an estimate of Ce³⁺'s light (r²SCAN+U ΔSCF and a learned potential's force constants) gives YBeSiO4(OH) in P21/c a predicted Stokes shift ΔS of the Ce³⁺ activator of 0.27 eV and an estimated bandwidth of each component of the Ce³⁺ emission doublet at 300 K of 217 meV.
an estimate of Ce³⁺'s light (PBEsol ΔSCF and a learned potential's force constants) predicts that LuSiO2N in C2/c has a predicted Stokes shift ΔS of the Ce³⁺ activator of 0.11 eV and an estimated bandwidth of each component of the Ce³⁺ emission doublet at 300 K of 143 meV.